cubic AlAs, at 2 GPa
functional: r²SCAN
hole mass (harmonic mean over directions): 0.275 m_e

ceria (CeO₂)
functional: LDA
hole mass (harmonic mean over directions): 1.312 m_e

B₂PSb (space group P4̄m2), at 2 GPa
functional: LDA
hole mass (harmonic mean over directions): 0.243 m_e

wurtzite ZnS
functional: WC
hole mass (harmonic mean over directions): 0.423 m_e
expt.: hole mass = 1.4 m_e (along c, top)

pyrite FeS₂ (space group Pa3̄)
functional: GLLB-SC
remark: doubtful
hole mass (harmonic mean over directions): 1.973 m_e

Na2CO3 (space group C2/m), +3% biaxial strain in the (001) plane, other dimensions held
functional: LDA
remark: doubtful
hole mass (harmonic mean over directions): 3.249 m_e

rhombohedral YOF
functional: LDA
hole mass (harmonic mean over directions): 2.646 m_e

MgAl₂O₄ spinel (space group Fd3̄m), -1.5% biaxial strain in the (001) plane
functional: TPSS
remark: doubtful
hole mass (harmonic mean over directions): 2.227 m_e

BaSrTi₂O₆ (space group I4mm), -1.2% biaxial strain in the (001) plane
functional: GLLB-SC
remark: doubtful
hole mass (harmonic mean over directions): 1.706 m_e

rock-salt SrS (space group Fm-3m)
functional: PW91
hole mass (harmonic mean over directions): 0.522 m_e

3C-SiC (space group F4̄3m)
functional: SCAN
hole mass (harmonic mean over directions): 0.475 m_e
expt.: hole mass = 0.45 m_e (3C)

MgGeN2 (space group R-3m)
functional: PBE+D3(BJ)
hole mass (harmonic mean over directions): 0.697 m_e